Simulation summary

Task: estimate the HSE result for Ag3AuTe2 [I4132].
Answer: calculated minimum vertical gap between the valence and conduction bands 0.63 eV, calculated band gap in the presence of spin-orbit coupling 0.53 eV and calculated minimum vertical band gap in the presence of SOC 0.58 eV
Experimentally, it has a band gap of 0.58 eV (cubic petzite, powder, 300 K, UV-Vis-NIR diffuse reflectance).

Q: What does HSE give for Ca2BiTaO6 [Cmc21]?
A: The calculated minimum vertical gap between the valence and conduction bands is 4.37 eV, the calculated band gap in the presence of spin-orbit coupling is 3.93 eV and the calculated minimum vertical band gap in the presence of SOC is 3.95 eV.

Task: estimate the r2SCAN+rVV10 result for K₃Pm₂BiSe₆ [C2/m] (remark: 4f levels left out).
Answer: calculated minimum vertical gap between the valence and conduction bands 2.98 eV

Task: estimate the HSE06+D3 result for NbBr₅ [P1̄].
Answer: calculated minimum vertical gap between the valence and conduction bands 2.54 eV

Q: What does HSEsol give for LiGaSiSe₄ [Pc]?
A: The calculated minimum vertical gap between the valence and conduction bands is 3.44 eV, the calculated band gap in the presence of spin-orbit coupling is 3.23 eV, the calculated density is 4.18 g/cm^3 and the energy above the convex hull of competing phases is 20 meV/atom.

Task: estimate the HSE result for Cs₅Am₂S₄ICl₈ [Immm].
Answer: calculated minimum vertical gap between the valence and conduction bands 0.89 eV

Q: What does HSE give for K₃Pu(BO₃)₂ [C2/m]?
A: The calculated minimum vertical gap between the valence and conduction bands is 2.97 eV.

Task: estimate the RPBE result for BaTe4O9 [C2/c].
Answer: calculated minimum vertical gap between the valence and conduction bands 3.16 eV

Q: What does HSE give for Ag₄BrCl₆ [Cm]?
A: The calculated minimum vertical gap between the valence and conduction bands is 0.57 eV.

Q: What does HSE give for Ba₂SrCaS₄ [P2/m]?
A: The calculated minimum vertical gap between the valence and conduction bands is 3.12 eV and the calculated band gap in the presence of spin-orbit coupling is 3.06 eV.

Task: estimate the HSE result for Na₂Ba₂UO₂S₄ [P1̄].
Answer: calculated minimum vertical gap between the valence and conduction bands 2.63 eV, calculated band gap in the presence of spin-orbit coupling 2.39 eV and calculated minimum vertical band gap in the presence of SOC 2.39 eV

Q: What does HSE give for K₄Ba₂Y₂Se₆IBr [Pm]?
A: The calculated minimum vertical gap between the valence and conduction bands is 2.85 eV.

Q: What does HSE give for Ba₃CaF₈ [I4/mmm]?
A: The calculated minimum vertical gap between the valence and conduction bands is 8.73 eV and the calculated band gap in the presence of spin-orbit coupling is 8.50 eV.

Q: What does r²SCAN give for Cs₄Be₃O₅ [C2/c]?
A: The calculated minimum vertical gap between the valence and conduction bands is 4.01 eV.

Q: What does HSE06+D3 give for TlAlSb₂ [I4̄2d]?
A: The calculated minimum vertical gap between the valence and conduction bands is 0.72 eV, the calculated density is 6.32 g/cm^3 and the energy above the convex hull of competing phases is 97 meV/atom.

Q: What does HSE give for RbAgMnCl₄ [P2₁/m]?
A: The calculated minimum vertical gap between the valence and conduction bands is 4.42 eV.

Task: estimate the HSE result for Ba₄TiRu₃O₁₂ [R3̄m].
Answer: calculated minimum vertical gap between the valence and conduction bands 1.45 eV

Q: What does HSE give for CaWO₄ [P2/c]?
A: The calculated minimum vertical gap between the valence and conduction bands is 5.13 eV and the calculated band gap in the presence of spin-orbit coupling is 4.95 eV.

Task: estimate the HSE result for C26H34N4O6S2 [P-1].
Answer: calculated minimum vertical gap between the valence and conduction bands 4.26 eV and calculated band gap in the presence of spin-orbit coupling 4.26 eV

Task: estimate the an optimally tuned hybrid with spin-orbit coupling result for seligmannite PbCuAsS₃ (on the r2SCAN structure).
Answer: calculated minimum vertical gap between the valence and conduction bands 1.40 eV
Measurements on it find a band gap of 1.31 eV (orthorhombic).

Task: estimate the HSE result for LiNd5Se8 [I-4] (remark: 4f levels left out).
Answer: calculated minimum vertical gap between the valence and conduction bands 2.23 eV

Q: What does HSE give for CmMnAsO [P4/nmm]?
A: The calculated minimum vertical gap between the valence and conduction bands is 1.56 eV and the calculated band gap in the presence of spin-orbit coupling is 1.41 eV.

Task: estimate the HSE result for C6H8FNO2 [P41].
Answer: calculated minimum vertical gap between the valence and conduction bands 7.14 eV and calculated band gap in the presence of spin-orbit coupling 7.14 eV

Q: What does HSE give for PdIrO₄ [I4₁md]?
A: The calculated minimum vertical gap between the valence and conduction bands is 0.44 eV.

Q: What does HSE give for CsCuS2 [Cmcm]?
A: The calculated minimum vertical gap between the valence and conduction bands is 2.13 eV.

Task: estimate the HSE result for Na₃Ba₂NpO₆ [C2/m].
Answer: calculated minimum vertical gap between the valence and conduction bands 2.99 eV

Task: estimate the HSE result for In₂Te₂S [Imm2].
Answer: calculated minimum vertical gap between the valence and conduction bands 1.82 eV, calculated band gap in the presence of spin-orbit coupling 1.63 eV and calculated minimum vertical band gap in the presence of SOC 1.63 eV

Q: What does HSE give for SnSe [R3m]?
A: The calculated minimum vertical gap between the valence and conduction bands is 0.19 eV and the calculated band gap in the presence of spin-orbit coupling is 0.00 eV.
Measurements on SnSe (orthorhombic distorted rock salt) find a band gap of 0.9 eV (300 K, indirect). Measurements on SnSe (orthorhombic, Pnma) find a smallest direct gap of 1.2 eV (300 K).

Q: What does r2SCAN+rVV10 give for SbPoCl [P3m1]?
A: The calculated minimum vertical gap between the valence and conduction bands is 0.64 eV and the calculated band gap in the presence of spin-orbit coupling is 0.13 eV.

Q: What does HSE give for Ba2Ge [Pnma]?
A: The calculated minimum vertical gap between the valence and conduction bands is 0.31 eV, the calculated band gap in the presence of spin-orbit coupling is 0.32 eV and the calculated minimum vertical band gap in the presence of SOC is 0.32 eV.

Task: estimate the HSE result for RbLu₂CuSe₃S [Cmcm].
Answer: calculated minimum vertical gap between the valence and conduction bands 2.10 eV and calculated band gap in the presence of spin-orbit coupling 1.97 eV

Q: What does HSE give for Fe2HfGe [Fm-3m]?
A: The calculated minimum vertical gap between the valence and conduction bands is 1.74 eV.